DFT results

crystal & symmetry & case & measured & theory & remark & highest phonon wavenumber at q = 0 (without LO–TO splitting) [cm-1] \\
\hline
GaAl$_{3}$N$_{2}$P$_{2}$ & No. 156 & - & - & GGA-PBEsol & without LO-TO splitting & 684 \\
scandium titanium oxide (Sc$_{4}$TiO$_{8}$) & No. 12 & +1.5% biaxial (010) strain at constant perpendicular cell length & - & GGA-PBEsol & without LO-TO splitting & 685 \\
MnPS$_{3}$ & No. 12 & - & highest zone-centre phonon 584 cm⁻¹ (monoclinic layered, 10 K, Raman spectroscopy) & PBEsol+U & without LO-TO splitting & 558 \\
Cu$_{2}$CdGeTeS$_{3}$ & No. 8 & - & - & r²SCAN & without LO-TO splitting & 352 \\